Calculated properties

formula & space group & system & experiment & method & remark & result \\
\hline
ilmenite-type CuVO3 & R-3 & - & - & DD-r2SCANH with spin-orbit coupling & - & calculated band gap 1.0 eV \\
β-Sn & - & (001) plane strained biaxially by -2.4%, remaining dimensions unchanged & - & PBEsol & - & lowest optical phonon at the zone centre (negative if imaginary) 49.22 cm⁻¹ \\
orthorhombic KFeF4 & Cmcm & - & - & HSE06 & - & calculated least direct gap 4.92 eV \\
monoclinic MgCoF5 & C2/c & - & - & r2SCAN+U & - & density 3.54 g/cm³; energy above competing phases 37 meV/atom \\
P-AuBr & - & - & AuBr (phase not stated): density 7.9 g/cm³ & r2SCAN+D4 & - & density 8.24 g/cm³; energy above competing phases -4 meV/atom \\
Li2CrCl4 & C2/m & - & - & PBEsol+DMFT at 600 K & - & magnetic ions' share of the states at the poorer edge of the gap by DMFT, taken as 0 if there is no gap or a wide band sets it 76 %; mean lasting moment of the Cr atoms by DMFT 3.9 μB \\
alpha-LiMgN & F-43m & - & - & PET-OMAD-S (machine-learned potential) & without LO-TO splitting & top optical phonon 493 cm-1 \\
cubic Ba2SbI & Fd-3m & - & - & r2SCAN+rVV10 & - & density 4.80 g/cm³; cohesive energy 3.84 eV/atom \\
tetragonal RbFeF4 & P4/mbm & - & - & r2SCAN & - & density 3.91 g/cm³; cohesive energy 4.30 eV/atom \\
hcp Sc & P63/mmc & -3% uniaxial strain along [0001] & unstrained Sc (P63/mmc): volume 25.00 Å³/atom (diffraction) & PET-OMAD-S (machine-learned potential) & - & volume 23 Å³/atom \\
hexagonal Al5C3N & P63mc & compare: mixture & volume 11.22 Å³/atom (diffraction) & PBEsol & - & volume in PBEsol 11.32 Å³ per atom; formation energy in PBEsol -0.350 eV per atom \\
tetragonal NbRu2Al & P4/mmm & - & - & PBEsol & - & lattice constant a 3.084 Å; lattice constant c 6.046 Å; density 9.299 g/cm³; mean distance to the nearest neighbour 2.644 Å \\
orthorhombic ScPt2Be & Amm2 & - & - & r2SCAN & - & net moment 0.0 μB/atom \\
monoclinic TlPb2S2Br & C2/m & - & - & r2SCAN+rVV10 & - & volume 28 Å³/atom \\
tetragonal BeH2 & P42/mnm & - & - & LDA & - & shear modulus (Hill average) 70.87 GPa; Young's modulus (Hill average) 168.5 GPa; elastic constant C11 138.6 GPa; elastic constant C12 62.77 GPa; elastic constant C13 40.44 GPa \\
monoclinic ordered PdI2.5Br0.5 & C2 & - & - & HSE06 & - & calculated least direct gap 0.59 eV \\